{"compound": "triclinic ZnIn₂Te₂Se₂", "space_group": "P1", "system": "at 600 K", "method": "r2SCAN+rVV10", "lattice thermal conductivity (a) [W/(m K)]": 1.8, "lattice thermal conductivity (b) [W/(m K)]": 2.0, "lattice thermal conductivity (c) [W/(m K)]": 2.2}
{"compound": "rhombohedral Y₂MnSnO₆", "space_group": "R3", "system": "at 600 K", "method": "r2SCAN+U", "lattice thermal conductivity [W/(m K)]": 3.7, "isotopically pure lattice thermal conductivity [W/(m K)]": 3.7, "lattice thermal conductivity in 100 nm grains [W/(m K)]": 2.8, "lattice thermal diffusivity [mm²/s]": 1.2, "isochoric heat capacity [MJ/(m³ K)]": 2.97, "heat capacity weighted anharmonic linewidth percent of frequency": 4.3}
{"compound": "tetragonal silicon disulfide", "system": "at 600 K", "method": "r2SCAN meta-GGA", "lattice thermal conductivity [W/(m K)]": 6.6, "isotopically pure lattice thermal conductivity [W/(m K)]": 6.7, "lattice thermal conductivity in 100 nm grains [W/(m K)]": 4.8, "lattice thermal diffusivity [mm²/s]": 3.8, "isochoric heat capacity [MJ/(m³ K)]": 1.75, "heat capacity weighted anharmonic linewidth percent of frequency": 1.3}
{"compound": "triclinic K₂Pd(SO₄)₂", "space_group": "P1̄", "system": "at 300 K", "method": "r2SCAN meta-GGA", "lattice thermal conductivity (b) [W/(m K)]": 1.1}
{"compound": "K2NaGaAs2", "space_group": "Ibam", "system": "at 300 K", "method": "r2SCAN+rVV10", "lattice thermal conductivity [W/(m K)]": 2.0, "isotopically pure lattice thermal conductivity [W/(m K)]": 2.0, "lattice thermal conductivity in 100 nm grains [W/(m K)]": 1.5, "lattice thermal diffusivity [mm²/s]": 1.3, "isochoric heat capacity [MJ/(m³ K)]": 1.49, "heat capacity weighted anharmonic linewidth percent of frequency": 1.9}
{"compound": "triclinic Ca₂ZrTiGe₂O₁₀", "space_group": "P1̄", "system": "at 600 K", "method": "r2SCAN meta-GGA", "lattice thermal conductivity [W/(m K)]": 2.0, "isotopically pure lattice thermal conductivity [W/(m K)]": 2.1, "lattice thermal conductivity in 100 nm grains [W/(m K)]": 1.9, "lattice thermal diffusivity [mm²/s]": 0.68, "isochoric heat capacity [MJ/(m³ K)]": 3.01, "heat capacity weighted anharmonic linewidth percent of frequency": 7.1}
{"compound": "orthorhombic zinc diphosphide", "space_group": "Pna2₁", "system": "at 300 K", "method": "r2SCAN meta-GGA", "lattice thermal conductivity [W/(m K)]": 21, "isotopically pure lattice thermal conductivity [W/(m K)]": 21, "lattice thermal conductivity in 100 nm grains [W/(m K)]": 5.7, "lattice thermal diffusivity [mm²/s]": 11, "isochoric heat capacity [MJ/(m³ K)]": 1.80, "heat capacity weighted anharmonic linewidth percent of frequency": 0.79, "measured": "ZnP2 (P41212): thermal conductivity 14 W/(m K) (single crystal, 300 K)"}
{"compound": "tetragonal Sr₃GeO₅", "space_group": "P4/ncc", "system": "at 300 K", "method": "r2SCAN meta-GGA", "lattice thermal conductivity (a) [W/(m K)]": 2.5, "lattice thermal conductivity (b) [W/(m K)]": 2.5, "lattice thermal conductivity (c) [W/(m K)]": 2.0}
{"compound": "Er3O2F5", "space_group": "Pnma", "system": "at 300 K", "method": "r2SCAN meta-GGA", "lattice thermal conductivity (a) [W/(m K)]": 3.2, "lattice thermal conductivity (b) [W/(m K)]": 2.0, "lattice thermal conductivity (c) [W/(m K)]": 2.8}
{"compound": "BaLaMnNbO6", "space_group": "P1", "system": "at 300 K", "method": "r2SCAN+U", "lattice thermal conductivity (a) [W/(m K)]": 2.9, "lattice thermal conductivity (b) [W/(m K)]": 2.5, "lattice thermal conductivity (c) [W/(m K)]": 2.5}
{"compound": "O3-sodium cobalt oxide", "space_group": "R3̄m", "system": "at 600 K", "method": "r2SCAN+U", "lattice thermal conductivity (a) [W/(m K)]": 22, "lattice thermal conductivity (b) [W/(m K)]": 22, "lattice thermal conductivity (c) [W/(m K)]": 6.9}
{"compound": "Ca2LaTaN4", "space_group": "Pmn21", "system": "at 600 K", "method": "r2SCAN meta-GGA", "lattice thermal conductivity (a) [W/(m K)]": 4.9, "lattice thermal conductivity (b) [W/(m K)]": 3.2, "lattice thermal conductivity (c) [W/(m K)]": 5.5}
{"compound": "orthorhombic InGa₂N₃", "space_group": "Cmc2₁", "system": "at 600 K", "method": "r2SCAN meta-GGA", "lattice thermal conductivity [W/(m K)]": 28, "isotopically pure lattice thermal conductivity [W/(m K)]": 29, "lattice thermal conductivity in 100 nm grains [W/(m K)]": 13, "lattice thermal diffusivity [mm²/s]": 9.3, "isochoric heat capacity [MJ/(m³ K)]": 3.00, "heat capacity weighted anharmonic linewidth percent of frequency": 0.65}
{"compound": "ZnNi2O4", "space_group": "I41/a", "system": "at 600 K", "method": "r2SCAN+U", "lattice thermal conductivity (a) [W/(m K)]": 9.4, "lattice thermal conductivity (b) [W/(m K)]": 9.4, "lattice thermal conductivity (c) [W/(m K)]": 10}
{"compound": "Cs2IrTe3O12", "space_group": "C2/m", "system": "at 600 K", "method": "r2SCAN meta-GGA", "lattice thermal conductivity (a) [W/(m K)]": 1.7, "lattice thermal conductivity (b) [W/(m K)]": 2.0, "lattice thermal conductivity (c) [W/(m K)]": 1.8}
{"compound": "Cs3Er2Br9", "space_group": "R-3c", "system": "at 300 K", "method": "r2SCAN+rVV10", "lattice thermal conductivity [W/(m K)]": 0.31, "isotopically pure lattice thermal conductivity [W/(m K)]": 0.32, "lattice thermal conductivity in 100 nm grains [W/(m K)]": 0.29, "lattice thermal diffusivity [mm²/s]": 0.28, "isochoric heat capacity [MJ/(m³ K)]": 1.14, "heat capacity weighted anharmonic linewidth percent of frequency": 5.4}
{"compound": "tetragonal KNa₂BN₂", "space_group": "I4/mmm", "system": "at 300 K", "method": "r2SCAN meta-GGA", "lattice thermal conductivity [W/(m K)]": 3.0, "isotopically pure lattice thermal conductivity [W/(m K)]": 3.0, "lattice thermal conductivity in 100 nm grains [W/(m K)]": 2.7, "lattice thermal diffusivity [mm²/s]": 1.4, "isochoric heat capacity [MJ/(m³ K)]": 2.15, "heat capacity weighted anharmonic linewidth percent of frequency": 3.7}
{"compound": "monoclinic Mg₃Ta₂O₈", "space_group": "C2/c", "system": "at 600 K", "method": "r2SCAN meta-GGA", "lattice thermal conductivity [W/(m K)]": 2.9, "isotopically pure lattice thermal conductivity [W/(m K)]": 2.9, "lattice thermal conductivity in 100 nm grains [W/(m K)]": 2.4, "lattice thermal diffusivity [mm²/s]": 0.94, "isochoric heat capacity [MJ/(m³ K)]": 3.07, "heat capacity weighted anharmonic linewidth percent of frequency": 4.3}
{"compound": "6H-zinc sulphide", "system": "at 300 K", "method": "r2SCAN meta-GGA", "lattice thermal conductivity [W/(m K)]": 31, "isotopically pure lattice thermal conductivity [W/(m K)]": 34, "lattice thermal conductivity in 100 nm grains [W/(m K)]": 9.1, "lattice thermal diffusivity [mm²/s]": 16, "isochoric heat capacity [MJ/(m³ K)]": 1.91, "heat capacity weighted anharmonic linewidth percent of frequency": 1.8, "measured": "ZnS (phase not stated): thermal conductivity 27.2 W/(m K) (293 K)"}
{"compound": "monoclinic lanthanum oxyorthosilicate", "system": "at 300 K", "method": "r2SCAN meta-GGA", "lattice thermal conductivity (a) [W/(m K)]": 3.0, "lattice thermal conductivity (b) [W/(m K)]": 2.6, "lattice thermal conductivity (c) [W/(m K)]": 3.4}
{"compound": "monoclinic Ca₂SiF₈", "space_group": "C2/m", "system": "at 600 K", "method": "r2SCAN meta-GGA", "lattice thermal conductivity (a) [W/(m K)]": 2.0, "lattice thermal conductivity (b) [W/(m K)]": 1.8, "lattice thermal conductivity (c) [W/(m K)]": 2.6}
{"compound": "tetragonal BaGe₂As₂", "space_group": "P4₂mc", "system": "at 600 K", "method": "r2SCAN+rVV10", "lattice thermal conductivity (a) [W/(m K)]": 0.90, "lattice thermal conductivity (b) [W/(m K)]": 0.90, "lattice thermal conductivity (c) [W/(m K)]": 0.90}
{"compound": "trigonal LaAlIrO₆", "space_group": "P3̄1c", "system": "at 600 K", "method": "r2SCAN meta-GGA", "lattice thermal conductivity [W/(m K)]": 2.5, "isotopically pure lattice thermal conductivity [W/(m K)]": 2.5, "lattice thermal conductivity in 100 nm grains [W/(m K)]": 2.2, "lattice thermal diffusivity [mm²/s]": 0.85, "isochoric heat capacity [MJ/(m³ K)]": 2.96, "heat capacity weighted anharmonic linewidth percent of frequency": 3.5}
{"compound": "CdBeTe2", "space_group": "I-42d", "system": "at 300 K", "method": "r2SCAN+rVV10", "lattice thermal conductivity (a) [W/(m K)]": 6.9, "lattice thermal conductivity (b) [W/(m K)]": 6.9, "lattice thermal conductivity (c) [W/(m K)]": 5.8}
{"compound": "chrysoberyl (beryllium aluminate)", "system": "at 300 K", "method": "r2SCAN meta-GGA", "lattice thermal conductivity [W/(m K)]": 28, "isotopically pure lattice thermal conductivity [W/(m K)]": 29, "lattice thermal conductivity in 100 nm grains [W/(m K)]": 17, "lattice thermal diffusivity [mm²/s]": 9.3, "isochoric heat capacity [MJ/(m³ K)]": 3.04, "heat capacity weighted anharmonic linewidth percent of frequency": 0.64, "measured": "thermal conductivity 0.23 W/(cm K) (olivine, single crystal)"}
{"compound": "monoclinic MgBeSe₂", "space_group": "Cm", "system": "at 300 K", "method": "r2SCAN meta-GGA", "lattice thermal conductivity (a) [W/(m K)]": 16, "lattice thermal conductivity (b) [W/(m K)]": 21, "lattice thermal conductivity (c) [W/(m K)]": 17}
{"compound": "rhombohedral ScCrN₂", "space_group": "R3̄m", "system": "at 600 K", "method": "r2SCAN meta-GGA", "lattice thermal conductivity [W/(m K)]": 19, "isotopically pure lattice thermal conductivity [W/(m K)]": 19, "lattice thermal conductivity in 100 nm grains [W/(m K)]": 13, "lattice thermal diffusivity [mm²/s]": 5.0, "isochoric heat capacity [MJ/(m³ K)]": 3.80, "heat capacity weighted anharmonic linewidth percent of frequency": 1.6}
{"compound": "Eu5Ru2O12", "space_group": "C2/m", "system": "at 300 K", "method": "r2SCAN meta-GGA", "lattice thermal conductivity [W/(m K)]": 8.6, "isotopically pure lattice thermal conductivity [W/(m K)]": 8.6, "lattice thermal conductivity in 100 nm grains [W/(m K)]": 5.2, "lattice thermal diffusivity [mm²/s]": 3.5, "isochoric heat capacity [MJ/(m³ K)]": 2.43, "heat capacity weighted anharmonic linewidth percent of frequency": 1.3}
{"compound": "tetragonal ordered Mg₀.₅Zn₀.₅Se", "space_group": "P4̄m2", "system": "at 600 K", "method": "r2SCAN+rVV10", "lattice thermal conductivity (a) [W/(m K)]": 6.8, "lattice thermal conductivity (b) [W/(m K)]": 6.8, "lattice thermal conductivity (c) [W/(m K)]": 6.1}
{"compound": "trigonal SrPdWO₆", "space_group": "P312", "system": "at 300 K", "method": "r2SCAN meta-GGA", "lattice thermal conductivity [W/(m K)]": 4.6, "isotopically pure lattice thermal conductivity [W/(m K)]": 4.6, "lattice thermal conductivity in 100 nm grains [W/(m K)]": 3.4, "lattice thermal diffusivity [mm²/s]": 2.0, "isochoric heat capacity [MJ/(m³ K)]": 2.24, "heat capacity weighted anharmonic linewidth percent of frequency": 1.5}
{"compound": "SrMgSi", "space_group": "Pnma", "system": "at 600 K", "method": "r2SCAN meta-GGA", "lattice thermal conductivity (a) [W/(m K)]": 1.8, "lattice thermal conductivity (b) [W/(m K)]": 2.3, "lattice thermal conductivity (c) [W/(m K)]": 1.4}
{"compound": "orthorhombic Li₂VO₂(PO₄)", "space_group": "Pna2₁", "system": "at 300 K", "method": "r2SCAN meta-GGA", "lattice thermal conductivity (a) [W/(m K)]": 1.4, "lattice thermal conductivity (b) [W/(m K)]": 2.8, "lattice thermal conductivity (c) [W/(m K)]": 2.7}